DFT results

r²SCAN+U run on monoclinic Li3 Mg2 O6 U1 in C2/m finished: absolute value of the spin moment μS at the U site (SOC included) = 0.82 μB, total spin magnetic moment with spin-orbit coupling = 0.95 μB per formula unit
r²SCAN+rVV10 run on Sr2Ag2US6 in C2/m finished: average Bader charge of Ag = 0.43 e, average Bader charge of Sr = 1.54 e, average Bader charge of U = 2.18 e, average Bader charge of S = -1.02 e
PBEsol run on tetragonal Sr2 Y1 in I4/mmm finished: crystal density = 3.441 g cm⁻³, ⟨dNN⟩ = 3.790 Å, length of lattice vector a = 3.906 Å, c lattice constant = 16.71 Å, mean distance between the yttrium site and the 12 closest atoms = 3.829 Å
PBEsol run on monoclinic Ge1 Sn1 in C2/m finished: cell volume per atom = 28.5 Å3/atom
r²SCAN+rVV10 run on trigonal Bi2 Se1 Y3 in P-3m1 finished: calculated band gap = 0.00 eV
r2SCAN run on hexagonal In1 Pd2 Te1(20-21) slab in P-6m2 finished: E_surf = 0.75 J/m2
PET-OMat-S+D3(BJ) (machine-learned potential) run on indium(III) nitride finished: cell volume per atom = 15.8 Å3/atom [experimental value: volume 15.39 Å³/atom (diffraction)]
HISS run on trigonal Ca2 O3 Y1 in P-3m1 finished: bulk modulus = 137 GPa
r²SCAN+rVV10 run on Sn(100) on TiSi2(001) (C54 structure) finished: ideal work of separation = 1.77 J/m2, effective work of adhesion min(W_sep, 2γ_metal) = 1.19 J/m2, contact angle θ = 0 deg, equilibrium interfacial distance d0 = 2.35 Å
r²SCAN+SOC run on monoclinic As1 Au1 Se1 in P21/c finished: magnitude of the valence-band spin splitting = 0.00 meV, k-linear spin-splitting coefficient of the valence band = 0.00 eV Å, spin splitting of the conduction band = 0.00 meV, conduction-band spin-splitting coefficient α = 0.00 eV Å
r²SCAN+SOC run on triclinic Ag2 As1 P1 Se4 in P1 finished: intrinsic σ/τ at 900 K = 0.00066 ×10¹⁸ per Ω m s
r2SCAN run on rhombohedral O3 Pd2 Rb1 in R-3m finished: average atomic basin volume of rubidium from Bader analysis = 25.1 Å3, average atomic basin volume of palladium from Bader analysis = 17.2 Å3, average atomic basin volume of oxygen from Bader analysis = 12.6 Å3
r²SCAN+rVV10 run on orthorhombic Al1 Sc1 Se3 in Pnma, at a temperature of 600 K finished: cubic force at classical thermal amplitudes (% of harmonic) = 25, Γ_4ph as a percentage of Γ_total for heat-carrying phonons = 13, tunnelling contribution as a percentage of thermal conductivity = 4
r²SCAN+rVV10 run on KTlCaCl4 in I4mm finished: cell volume per atom = 31.2 Å3/atom
r²SCAN+rVV10 run on rhombohedral As3 Ge1 in R-3m finished: average Bader charge of Ge = 0.37 e, average Bader charge of As = -0.12 e
r²SCAN+U run on Ba4Mn3O10 in Cmce finished: dNN(Mn–O) = 1.81 Å, dNN(Ba–O) = 2.63 Å